[experimental] Mn2VAl (L2_1 Heusler, Fm-3m, 16 atoms per cell, polycrystal, 298 K, as-cast, partial atomic disorder, X-ray diffraction): cell volume V = 206.3 Å³
[experimental] Zr2Fe3Ge (MgZn2 type, P63/mmc, Z = 2): cell volume V = 178.3 Å³
[experimental] NaBi2AuO5 (P-4b2, Z = 4, diffraction): cell volume V = 575.6 Å³
[experimental] KAgSe (P4/nmm, Z = 2): cell volume V = 155.1 Å³
[experimental] U3Si (cubic, Pm-3m, 4 atoms per cell): cell volume V = 82.09 Å³
[experimental] DyNiSi (Pnma, 12 atoms per cell, X-ray powder diffraction): cell volume V = 204.5 Å³
[experimental] Mg3As2 (D5_3 (bixbyite type), Ia-3, Z = 16, diffraction): cell volume V = 1884 Å³
[experimental] FeTe (NiAs type, P63/mmc, 4 atoms per cell, composition may deviate from nominal): cell volume V = 70.66 Å³
[experimental] Sm2C(NO)2 (P-3m1, Z = 1, powder X-ray diffraction): cell volume V = 104.9 Å³
[experimental] LuFe2Ge2 (I4/mmm, Z = 2, powder XRD): cell volume V = 158.2 Å³
[experimental] NaLi2BO3 (P21/c, 56 atoms per cell, diffraction): cell volume V = 547.4 Å³
[experimental] PrH2 (β (fluorite), Fm-3m, Z = 4, 300 K): cell volume V = 168 Å³
[experimental] Zr5Sn3 (hexagonal Mn5Si3-type, P63/mcm, 16 atoms per cell, powder XRD Rietveld refinement): cell volume V = 358.1 Å³
[experimental] Ti2Cu3 (I4/mmm, 10 atoms per cell, diffraction): cell volume V = 137.7 Å³
[experimental] Cs3Tl2Cl9 (R-3c, hexagonal axes, Z = 6, diffraction): cell volume V = 2594 Å³
[experimental] NaAlGe (anti-PbFCl type, P4/nmm, Z = 2, single crystal, single-crystal XRD): cell volume V = 128.5 Å³
[experimental] H9C4SClO2 (P21/c, Z = 4, 130 K, diffraction): cell volume V = 705.6 Å³
[experimental] Ca3Ni7B2 (R-3m, hexagonal axes, 36 atoms per cell, diffraction): cell volume V = 493.6 Å³
[experimental] UO3 (ReO3 type, Pm-3m, Z = 1): cell volume V = 71.78 Å³
[experimental] Ta2C (P-3m1, Z = 1, experimental value quoted from Bowman): cell volume V = 41.17 Å³
[experimental] TaN (CoSn type, P6/mmm, 6 atoms per cell, stabilized with oxygen): cell volume V = 67.63 Å³
[experimental] AgIn2 (CuAl2 type, I4/mcm, 12 atoms per cell): cell volume V = 266 Å³
[experimental] Sr3PbO (cubic antiperovskite, Pm-3m, 5 atoms per cell): cell volume V = 136.7 Å³
[experimental] ZrIr3 (Pm-3m, 4 atoms per cell, diffraction): cell volume V = 61.16 Å³
[experimental] Fe3B7ClO13 (R3c, hexagonal axes, Z = 6, diffraction): cell volume V = 1356 Å³
[experimental] Li3OCl (antiperovskite, Pm-3m, 5 atoms per cell): cell volume V = 59.78 Å³
[experimental] NdFeO3 (Pnma, Z = 4, 293 K, diffraction): cell volume V = 236.4 Å³
[experimental] Ba3LiN (P63/mmc, 10 atoms per cell, powder X-ray diffraction): cell volume V = 401.3 Å³
[experimental] U2CuAs2H16O20 (P4/n, 82 atoms per cell, diffraction): cell volume V = 880.3 Å³
[experimental] ZnO (P63mc, Z = 2): cell volume V = 47.59 Å³
[experimental] Fe2CoO4 (spinel, Fd-3m, Z = 8): cell volume V = 585.7 Å³
[experimental] Rb2MnCl6 (K2PtCl6 type, Fm-3m, 36 atoms per cell, X-ray powder diffraction): cell volume V = 952.2 Å³